DFT results

| Compound | Space group | System | Theory | Remark | Result | lab value |
|---|---|---|---|---|---|---|
| Hf-Zr-Fe compound HfZr2Fe9 | R-3m, No. 166 | - | r2SCAN | - | second-order elastic constant C11 280 GPa; second-order elastic constant C12 95.2 GPa; second-order elastic constant C13 90.9 GPa; second-order elastic constant C33 290 GPa; second-order elastic constant C44 77.3 GPa; second-order elastic constant C14 8.8 GPa | - |
| Cu(001) on C(001) (diamond structure) | - | - | r²SCAN+rVV10 | - | vertical distance across the interface 1.76 Å | - |
| beta-beryllium nitride | - | - | r²SCANh | - | calculated E_g 4.7 eV | Be3N2 (Ia-3): band gap 3.8 eV (film, ellipsometry) |
| indium gallium phosphide (In2Ga5P7) | R3m, No. 160 | +4.5% [0001] uniaxial strain, lateral dimensions fixed | HSE06 | - | calculated min. direct gap 1.336 eV | - |
| YScCuAl | F-43m | - | r2SCAN | - | real part ε_1 of the complex permittivity for 633 nm light -0.64; ε_2 at 633 nm 16 | - |
| AlIn3N3P | P3m1, No. 156 | (11-20) facet, d_slab = 3.5 Å | HSE06 | - | surface electron affinity χ 3.4 eV | - |
| yttrium iridium silicide (Y3Ir2Si) | Pnma, No. 62 | - | r2SCAN | - | nearest-neighbour Ir–Si distance 2.34 Å; nearest-neighbour Y–Ir distance 2.84 Å | - |
| Na3AsF6 | P21/c | - | r2SCAN | - | hole effective mass along b 8.0 m_0; m_h* (⊥ ab plane) 18 m_0; a-axis hole mass m_h,a 24 m_0 | - |
| cesium rubidium aluminum arsenide (CsRb2AlAs2) | Ibam, No. 72 | - | r²SCAN+rVV10 | - | ΔE(VB1–VB2) 0.25 eV | - |
| O13Pb4Sb2Zr2 | Imm2, No. 44 | - | r2SCAN | - | V_zz(Zr) -5.15 ×10²¹ V/m²; η_Q(Zr) 0.84; magnitude of the Zr quadrupole coupling constant 21.9 MHz; maximum zirconium nuclear quadrupole resonance (NQR) frequency 5.95 MHz; V_zz(Sb) 7.84 ×10²¹ V/m²; η_Q(Sb) 0.16 | - |
| V-Ni-Cu compound VNi15Cu4 | P4/mmm, No. 123 | - | r2SCAN | - | Fermi-level density of states 0.80 per eV per atom | - |
| Ga2Te5 | Cmc21 | - | r²SCAN and r²SCAN+rVV10 | signs depend on the cell's orientation | linear electrooptic coefficient r33 (ionic term) 1.58 pm/V; linear electrooptic coefficient r13 (ionic term) 0.21 pm/V; linear electrooptic coefficient r51 (ionic term) -2.07 pm/V; linear electrooptic coefficient r42 (ionic term) 0.51 pm/V; linear electrooptic coefficient r23 (ionic term) 0.09 pm/V | - |